DFT results

| formula | space group | case | functional | result | experiment |
|---|---|---|---|---|---|
| Ta6MnRu | No. 139 | - | r²SCAN | C_abs/V of a small sphere in water (400–700 nm) 11 μm²/μm³; C_abs/V of a small sphere in water (700–1350 nm) 4.4 μm²/μm³ | - |
| Y4Ni3Al | No. 25 | (001) surface plane, terminated by Y over Al and, on the other side, terminated by Y over Ni, Ni, Y and Y | r²SCAN | mean E_surf 0.90 J m⁻²; average isotropic surface stress (positive = tensile) 0.7 N/m | - |
| Ni3GaSn5 | C2/m | - | r²SCAN | bare plasma frequency ωpl 4.22 eV; rms electron group velocity at EF 7.38 ×10⁵ m/s; interconnect figure of merit ρλ 21.8 ×10⁻¹⁶ Ω m²; smallest principal plasma frequency 3.71 eV; Drude plasma energy (maximum over directions) 4.87 eV; resistivity–mean free path product along the best axis 17.0 ×10⁻¹⁶ Ω m² | - |
| Tl2TiI4Cl2 | C2/m | - | r2SCAN + SOC | valence-band spin splitting 0.00 meV; coefficient α of the SOC-induced valence-band spin splitting 0.00 eV Å; conduction-band spin splitting 0.00 meV; CB spin-splitting coefficient α 0.00 eV Å | - |
| Co2TiSi | No. 225 | double counting: fixed, bands: pbesol, kelvin: 600 | PBEsol+DMFT at 600 K with a fixed double counting | magnetic-ion contribution to the states at the poorer edge of the DMFT gap (0 if there is no gap or a wide band sets it) 0.00 % | - |
| Pb2VF8 | No. 12 | - | r2SCAN+U | average volume per atom 15.8 A^3/atom | - |
| Ba2GdInTe5 | No. 36 | - | BEEF-vdW | average volume per atom 38.5 A^3/atom | volume 35.32 Å³/atom (153 K, diffraction) |
| Ac2GeCl2 | No. 164 | temperature: 300 K | r2SCAN+rVV10 | frequency below which phonons contribute 50% of κL in 100 nm grains 46 1/cm; frequency below which phonons contribute 90% of κL in 100 nm grains 117 1/cm | - |
| Tl3AsS4 | No. 62 | - | PBE | lattice constant a 9.307 Å; length of lattice vector b 11.143 Å; cell length c 9.349 Å | a = 8.894, b = 10.855, c = 9.079 Å (diffraction, on the paper's own axes) |
| Ac2BiScS6 | P21/c | - | r2SCAN+rVV10 | computed lowest direct bandgap 2.21 eV; computed band gap with SOC 1.57 eV | - |
| MoAu | Pmmn | - | LDA | formation enthalpy 0.18 eV/atom | - |
| bismuth vanadate (BiVO4) | No. 14 | - | r2SCAN+U | ρ 6.28 g cm⁻³; decomposition energy (negative if stable) 16 meV atom⁻¹ | BiVO4 (pucherite, Pbcn): density 6.57 g/cm³ (calculated from X-ray cell) |